Computed values

Task: estimate the DD-r²SCANH with spin-orbit coupling result for Y(BH4)Br2 in Imm2, #44.
Answer: excess of the least direct gap over the band gap by DD-r2SCANH 0.32 eV

Task: estimate the DFT (PBEsol) result for CeZr2O6 in Pca21.
Answer: largest longitudinal piezoelectric stress coefficient 1.11 C/m², largest longitudinal piezoelectric strain coefficient 4.0 pC/N, largest longitudinal piezoelectric voltage coefficient 16.4 mV m/N, largest piezoelectric shear coefficient 8.8 pC/N, hydrostatic piezoelectric coefficient 6.7 pC/N and largest coupling of a longitudinal thickness vibration 1.8 %

Task: estimate the r²SCAN+U result for MgV3O4 in Pmmm, #47.
Answer: net moment 0.00 μB per atom

Q: What does hybrid DFT (HSE06) give for Rb2AuSb in Cmcm, #63?
A: The calculated least direct gap is 1.68 eV.

Q: What does DFT (LDA) give for ZrTi4N5 in R-3m, #166 (remark: doubtful: it includes the strain energy of another functional's geometry)?
A: The energy of formation is -2.14 eV per atom.

Q: What does r²SCAN, from the Fermi surface give for A15 Zr3Au?
A: The mean plasma frequency is 3.65 eV.

Q: What does DFT (r2SCAN) give for MgCuAl2 in Cmcm, #63?
A: The density is 3.62 g/cm³ and the states at Fermi level is 0.271 per eV per atom.

Q: What does r²SCAN+rVV10 give for CsTaTe3 in P6_3/mmc, #194?
A: The density is 6.50 g/cm³, the cohesive energy is 4.07 eV/atom and the states at Fermi level is 0.359 per eV per atom.

Q: What does DFT (r2SCAN) give for Y2B3C5 in Amm2, #38?
A: The logarithmic mean energy of the phonons that couple in r2SCAN is 31.7 meV, the London penetration depth without defects in r2SCAN is 50 nm, the coherence length without defects in r2SCAN is 52 nm, the spread of the superconducting gap over the Fermi surface in r2SCAN is 71 % and the product of λ and the phonons' mean square energy in r2SCAN is 1664 meV².

Q: What does DFT (PBE) give for PrNi2Ge2 in P4/nmm, #129?
A: The energy of formation is -0.68 eV per atom.

Q: What does DFT (PBE) give for NbWGe4 in P4/mmm, #123?
A: The density of states within about 0.2 eV of the Fermi level is 0.322 states/eV per atom.

Task: estimate the vdW-DF-cx result for BiSbSe2Te in C2/m, #12 (remark: doubtful: the gap is so narrow that the bands may be inverted).
Answer: hole mass (harmonic mean over directions) 0.107 m_e

Task: estimate the mBJ result for zirconia (ZrO2) in P4_2/nmc, #137 (+3% uniaxial strain along [110]) (remark: doubtful).
Answer: hole mass (harmonic mean over directions) 1.553 m_e

Q: What does DFT (LDA) give for an ultrathin sheet of boron phosphide (BP) (two layers, parallel, B over B)?
A: The binding energy of the two layers is 0.115 J/m².

Q: What does r²SCAN+rVV10 give for KAs4O6Cl in P6/mmm, #191?
A: The net moment is 0.00 μB per atom.

Q: What does DFT (PBE) give for scandium aluminate (ScAlO3) in R32, #155?
A: The calculated band gap is 4.40 eV.

Q: What does DFT (PBEsol) give for ScInN2 in P4/mmm, #123 (remark: doubtful)?
A: The static permittivity is 62.4.

Q: What does r²SCAN+rVV10, at 0 K, by one route give for TbO(OH) in P21/m?
A: The spontaneous polarisation is 0.0 μC/cm².

Task: estimate the MACE-MPA-0 (machine-learned potential) result for TaWVRu in F-43m, #216.
Answer: lowest optical phonon at the zone centre (negative if imaginary) 133.3 cm⁻¹

Q: What does r²SCAN+U give for YCr3Ti4O12 in Im-3, #204?
A: The energy of formation is -2.94 eV per atom.

Q: What does Stillinger-Weber (force field) give for Zn2SSe in P3m1, #156 (+2% biaxial strain in the (0001) plane)?
A: The energy relative to the unstrained cell is 7.018 meV/atom and the mean in-plane stress, positive in tension is 2.593 GPa.

Q: What does DFT (r2SCAN) give for MgS2 in Pa-3, #205 (metal: Li, start: crystal)?
A: The reduction limit against Li is 2.27 V and the capacity for Li of the first step of reduction is 606 mAh/g.

Task: estimate the DFT (r2SCAN) result for CaO6 in I-42d.
Answer: density 2.15 g/cm³, energy above competing phases 203 meV/atom and cohesive energy 3.47 eV/atom

Q: What does DFT (PBEsol) give for MgZrRuZn in F-43m, #216?
A: The density is 7.136 g/cm³, the mean distance to the nearest neighbour is 2.772 Å, the lattice constant a is 6.403 Å and the mean distance from the Zn site to its 8 nearest neighbours is 2.772 Å.

Q: What does r²SCAN+rVV10 give for praseodymium oxybromide (PrOBr) in P4/nmm, #129?
A: The energy of formation is -3.21 eV per atom.

Task: estimate the DFT (r2SCAN) result for NaAlSi2S6 in Cc, #9.
Answer: energy of formation -1.03 eV per atom

Task: estimate the PET-OMat-S+D3(BJ) (machine-learned potential) result for an ultrathin sheet of paraguanajuatite (bismuth selenide) (2 layers).
Answer: cleavage energy 0.37 J/m²

Q: What does r²SCAN+rVV10 give for LiLuBr2Cl2 in P2/c (gap: HSE06, wavelength: 589, thickness: 500)?
A: The calculated Kane energy of the transition across the least direct gap is 0.08 eV.

Task: estimate the DFT (PBEsol) result for α-Sn in Fd-3m (at 6 GPa) (remark: without LO-TO splitting).
Answer: top optical phonon 212 cm⁻¹
In the lab, Sn (diamond cubic (alpha-Sn), Fd-3m) shows a highest zone-centre phonon of 198 cm⁻¹ (film, 300 K, Raman spectroscopy).

Q: What does r²SCAN+rVV10 give for Y3AlBr3 in Pm-3m, #221?
A: The volume is 28.0 Å³ per atom.

Task: estimate the DFT (r2SCAN) result for Gd2Ir11B7 in Pm, #6.
Answer: density 16.30 g/cm³, cohesive energy 6.97 eV/atom and states at Fermi level 0.28 per eV per atom

Task: estimate the DFT (PBE) result for V3C2F in P-4m2 (-2.4% biaxial strain in the (001) plane) (remark: doubtful).
Answer: energy relative to the unstrained cell 12.12 meV/atom